[r2SCAN+rVV10] tetragonal Bi₂CuLa (space group P4/nmm): V/N = 26 A^3/atom
[r2SCAN+D3(BJ)] cubic cesium silver bismuth bromide, at 4.5 GPa: V/N = 32 A^3/atom
[DFT-r2SCAN] olivine-type sodium tetrafluoroberyllate: V/N = 12 A^3/atom [measured: volume = 12.49 Å³/atom (diffraction)]
[DFT-r2SCAN] tetragonal CuMgBa (space group P4/nmm): V/N = 30 A^3/atom
[r2SCAN+D3(BJ)] trigonal Sn₃S₂Se₄ (space group P3m1), +0.5% [0001] uniaxial strain: V/N = 25 A^3/atom
[DFT-r2SCAN] monoclinic NpAg₂Li₃S₆ (space group C2/m): V/N = 19 A^3/atom
[DFT-r2SCAN] LaYScAlO6 (space group P42): V/N = 12 A^3/atom
[rVV10] triclinic C₇H₇Cl₂CuN₇ (space group P1̄), at 3 GPa: V/N = 10 A^3/atom [measured: C7H7Cl2CuN7 (P-1) at ambient pressure: volume = 12.40 Å³/atom (173 K, diffraction)]
[r2SCAN+U] cubic Re₃Cu₄CaSr₈O₂₄ (space group Pm3̄m): V/N = 13 A^3/atom [measured: volume = 12.66 Å³/atom (diffraction)]
[DFT-r2SCAN] hexagonal InZnY (space group P6₃mc): V/N = 23 A^3/atom
[DFT-r2SCAN] BaPdN (space group P42/mmc): V/N = 21 A^3/atom
[DFT-r2SCAN] monoclinic Ca₄SiBi (space group C2/c): V/N = 32 A^3/atom